DFT results

Crystal & Space group & System & measured & Method & Remark & Result \\
\hline
FeCo$_{2}$Si & Fm$\bar{3}$m, No. 225 & isolated Sr impurity & - & r2SCAN & it replaces Fe; with a chemical potential of -0.68 eV for the replaced atom & heat of solution from its element 4.10 eV \\
Rh$_{4}$LuB$_{4}$ & P4$_{2}$/nmc, No. 137 & - & - & r2SCAN & - & unscreened plasma energy of free electrons 3.76 eV; plasmonic quality −ε1/ε2 at 633 nm 0.02; sunlight absorbed by an opaque piece 44 %; daylight through a 10 nm film 24 %; mean interband ε2 from 800 to 2500 nm 32 \\
PuSc$_{2}$Cs$_{3}$S$_{6}$ & C2/m, No. 12 & - & - & HSE06 & - & calculated least direct gap 2.28 eV \\
α-trisilicon tetranitride & - & Sb on the Si site (SbSi), crystallographic site 6c, frac. coords. [0.08, 0.51, 0] & - & HSE06 & - & transition level above valence band (+1/-1) 3.17 eV; transition level below conduction band (+1/-1) 2.96 eV; transition level above valence band (-1/-2) 5.44 eV; transition level below conduction band (-1/-2) 0.70 eV; transition level above valence band (-2/-3) 5.68 eV; transition level below conduction band (-2/-3) 0.46 eV \\
MoTi$_{3}$S$_{4}$Se$_{2}$Te$_{2}$ & Cm, No. 8 & - & - & HSEsol & - & largest spin moment on one atom 1.085 μB \\
Ca2SnBr6 & R-3m & - & - & r²SCAN+rVV10 shifted to the HSE06 gap & - & refractive index at 589 nm (across c) 2.07; refractive index at 589 nm (along c) 2.02 \\
vanadium disilicide & I4/mmm, No. 139 & - & VSi2 (P6422): volume 12.82 Å³/atom (diffraction) & r2SCAN & - & volume 13 Å³ per atom \\
elemental silicon & - & Ge–Se defect pair (GeSi–SeSi) & - & HSE06 & - & net spin moment (charge +2) 0 μB; net spin moment (charge +1) 1 μB; net spin moment (charge 0) 0 μB \\
rocksalt yttrium(III) nitride & - & Ni on the Y site (NiY) & - & r²SCAN with HSE06 band edges & - & unpaired electrons (charge -1) 2 \\
MnTeMoO6 & - & S substituting for O (3-fold site) in a sheet, 1 in 24 & - & optPBE-vdW & not the ground state & net spin moment of the cell 20 μB; largest spin moment on one atom 4.442 μB \\
tritin octafluoride & P2$_{1}$/c, No. 14 & S on the F site (SF), 4e site, x = 0.31, y = 0.04, z = 0.14, in the growth limit that most favours the defect & - & r²SCAN+rVV10 with HSE06 band edges & - & formation energy with Fermi level at valence band top (charge 0) 1.50 eV; formation energy with Fermi level at valence band top (charge -1) 3.18 eV \\
spinel CdDy$_{2}$S$_{4}$ & - & - & density 5.28 g/cm³ (spinel, X-ray density) & r²SCAN+rVV10 & 4f levels left out & energy above hull 16 meV/atom; density 5.36 g/cm³ \\